Computed values

Crystal & Symmetry & Case & Method & Remark & Result \\
\hline
RbLiNpO3 & Cmcm & - & r2SCAN+U & - & mean atomic volume 16.4 Å^3/atom \\
2H-MoS2 & P63/mmc & C on S's site next to a vacancy of S & r2SCAN & - & transition level ε(0/-) measured from the VBM 0.63 eV; transition level ε(-/2-) measured from the VBM 1.11 eV \\
Zn2GeSe4 & I-4 & - & r2SCAN & - & V$_{zz}$(Ge) -0.031 ×10²¹ V/m²; EFG asymmetry parameter η at the Ge site 0.00; abs(C$_Q$) for Ge 0.147 MHz; maximum germanium nuclear quadrupole resonance (NQR) frequency 0.025 MHz; V$_{zz}$(Se) 29.3 ×10²¹ V/m²; EFG asymmetry parameter η at the Se site 0.61 \\
C$_{19}$H$_{17}$NS & P-1, triclinic & - & r2SCAN+rVV10 & - & hole effective mass m$_h$* at 13° from [010] 13 mₑ; hole mass along an axis tilted 23° from [011] 26 mₑ; effective mass of holes at 13° to the bc-plane normal 37 mₑ \\
ZrMoN2 & Pmmn & - & optB88-vdW & - & average DOS within approximately ±0.2 eV of the Fermi level 0.538 states/eV per atom \\
NaTlFe2Br8 & C2/m & - & r2SCAN+U+rVV10 & - & bulk modulus divided by modulus of rigidity 2.58; longitudinal wave velocity 2.15 km s⁻¹; v$_t$ 1.09 km s⁻¹; v$_m$ 1.22 km s⁻¹; Θ$_D$ 113 K; theoretical minimum κ$_L$ 0.23 W/(m K) \\
Ca$_2$Mg$_3$Pd$_2$ & C2/m, monoclinic & - & r2SCAN & - & spectral extent of optical hyperbolicity 0.00 eV; avg. Im ε$_{inter}$ for λ from 800 to 2500 nm 35 \\
YNiGa2 & Cmcm & - & r2SCAN & - & C$_{11}$ 188 GPa; C$_{12}$ 74.7 GPa; C$_{13}$ 101 GPa; C$_{22}$ 139 GPa; C$_{23}$ 43.1 GPa; C$_{33}$ 172 GPa \\
Zn4KP3 & No. 166 & hole carriers & HSE06 + SOC & - & thermopower at 900 K for a doping level of 1e+18 cm⁻³ 602 uV/K; thermopower at 900 K for a doping level of 1e+19 cm⁻³ 437 uV/K; thermopower at 900 K for a doping level of 1e+20 cm⁻³ 241 uV/K; thermopower at 900 K for a doping level of 1e+21 cm⁻³ 76 uV/K \\
Sr3AgHClF3 & #44 & - & HSE06 & - & p-type Fermi surface complexity factor calculated with the HSE06 hybrid functional 3.2; minimum effective mass of holes over all directions at the HSE06 level 0.40 mₑ; assured p-type complexity factor at the HSE06 level 3.2; assured DOS mass m$_d$* for holes from HSE06 1.31 mₑ \\
AlGeSbO$_6$ & P4$_2$nm, tetragonal & - & r2SCAN & - & E$_f$ -2.16 eV atom⁻¹ \\
Cs2MnV2O6Br2 & Cmm2 & - & r2SCAN+U shifted to the HSE06 gap & - & direct optical absorption onset E$_{onset}$ at 1 μm⁻¹ 3.17 eV; theoretical optical absorption onset relative to E$_g$ 0.02 eV; direct optical absorption onset E$_{onset}$ at 10 μm⁻¹ 4.57 eV; direct optical absorption coefficient α at λ = 589 nm 0.00 per μm; η$_{max}$ of an ideal 0.5 μm thick solar cell (direct transitions only) 2.2 % \\
Sc$_3$RhIr$_2$Sn$_3$ & P-62m, hexagonal & - & r2SCAN & - & average Bader volume of Sc 10.7 Å3; average Bader volume of Rh 20.4 Å3; average Bader volume of Ir 26.2 Å3; average Bader volume of Sn 20.9 Å3 \\
TaPd$_5$Al & P4/mmm, tetragonal & - & r2SCAN & - & V$_{zz}$(Ta) 3.21 ×10²¹ V/m²; EFG asymmetry parameter η at the Ta site 0.00; abs(C$_Q$) for Ta 246 MHz; maximum tantalum nuclear quadrupole resonance (NQR) frequency 52.7 MHz; V$_{zz}$(Al) -0.22 ×10²¹ V/m²; EFG asymmetry parameter η at the Al site 0.00 \\
MnCoAs & P4/nmm, tetragonal & - & r2SCAN & - & E$_f$ -0.33 eV atom⁻¹ \\
RbTiVS$_4$ & Cm, monoclinic & - & r2SCAN + SOC & - & orbital moment μ$_L$ of V for b-axis magnetisation -0.033 Bohr magnetons \\
ErAs & Fm-3m & - & HSE06 & - & 300 K intrinsic carrier concentration 2.7e+20 cm^-3; 600 K intrinsic carrier concentration 2.9e+20 cm^-3; 900 K intrinsic carrier concentration 3.1e+20 cm^-3 \\
BaPt$_3$Ge$_3$ & Pm-3n, cubic & - & r2SCAN & - & optical absorption per unit volume of a small spherical particle in water between 400 and 700 nm 30 μm²/μm³; optical absorption per unit volume of a small spherical particle in water between 700 and 1350 nm 4.4 μm²/μm³ \\
CuCo$_3$Pd$_2$Se$_8$ & R3m, rhombohedral & - & r2SCAN & - & intensity reflection coefficient at 450 nm 46 %; intensity reflection coefficient at 550 nm 48 %; intensity reflection coefficient at 633 nm 49 %; intensity reflection coefficient at 650 nm 49 % \\
NpB$_2$O$_6$ & C2, monoclinic & - & r2SCAN+rVV10 & - & mean atomic volume 12.4 Å^3/atom \\
strontium tetrafluoroberyllate & Cmcm, orthorhombic & - & a hybrid's calculation of manganese's light (HSE06 ΔSCF on r2SCAN+U's structure, scaled to measurement) & - & luminescence energy of divalent manganese 2.57 eV \\
CrB-type ZrAl & - & - & r2SCAN & - & λ 0.44; Σλ_ν/λ for the three lowest phonon branches (ν = 1–3) 56 %; T$_c$ 0.58 K; T$_c$ (anisotropic) 0.62 K; McMillan superconducting critical temperature 0.67 K; Allen–Dynes T$_c$ 0.68 K \\
TlSr$_2$NbO$_6$ & P2$_1$/c, monoclinic & - & r2SCAN & - & maximum phonon frequency 750 cm^-1; first moment of the normalized phonon density of states 284 cm^-1; Debye temperature θ$_D$ from the average phonon frequency 544 K; largest phonon band gap 103 cm^-1; E$_{ZPE}$ 52.7 meV/atom; specific heat capacity at constant volume c$_V$ (T = 298 K) 0.365 kJ/(kg K) \\
SrZrTeO$_6$ & P-31c, trigonal & - & r2SCAN & - & electron–LO-phonon coupling constant α$_e$ 3.13; electron polaron binding energy E$_p$ 186 meV; electron polaron effective mass 1.7 mₑ; α$_h$ 5.88; averaged LO-phonon energy E$_{LO}$ 59 meV \\
La$_5$Y$_3$O$_{12}$ & I2$_1$2$_1$2$_1$, orthorhombic & at T = 600 K & r2SCAN & - & 3rd-order/2nd-order force ratio in percent for thermal displacements with classical statistics 21; percentage share of four-phonon interactions in the scattering of heat-conducting phonons 5; percentage contribution of tunneling to thermal conductivity 24 \\
TiSnS$_3$Se & - & neutral V$_\text{S}$ (site 4 of 6) in a sheet, 36 atoms/cell & r2SCAN+rVV10 & doubtful & E$_{vac}$ − E$_{CBM}$ 5.39 eV \\
F-43m NiMnSb(111) on P63/mmc LaSeF(0001) & - & - & r2SCAN+rVV10 & this method failed a lab check: work of separation & interface separation energy 1.29 J/m2 \\
CuZn2AlS4 & I-42m & - & HSE06 & - & ε$_{inf}$ 5.31; RI 2.30; optical anisotropy Δn 0.008; R (below E$_g$) 0.156; α$_e$ 21.4 Å³ per formula unit \\
CdCN2 & R-3m & - & GW (G0W0 from r2SCAN) & - & theoretical band gap E$_g$ 4.18 eV \\
zircon-type scandium orthophosphate & - & N$_\text{O}$, at the defect's most favorable μ limit & r2SCAN with HSE06 band edges & - & E$_f$(q = 0, E$_F$ = E$_{VBM}$) 2.31 eV; E$_f$(q = -1, E$_F$ = E$_{VBM}$) 4.89 eV \\
ordered Sn$_{0.5}$Ge$_{0.25}$Si$_{0.25}$O$_2$ & C2/m, monoclinic & - & SevenNet-0+D3(BJ) (machine-learned potential) & - & min. optical phonon freq. at Γ (imag. as negative) 117.1 cm^-1 \\
tetragonal GeO$_2$(100) on a L-Mg$_2$NF(001) substrate & - & - & r2SCAN+rVV10 & - & interface separation energy 1.12 J/m2; smallest cross-interface atomic separation 1.88 Å; potential step due to the interface dipole 2.56 eV \\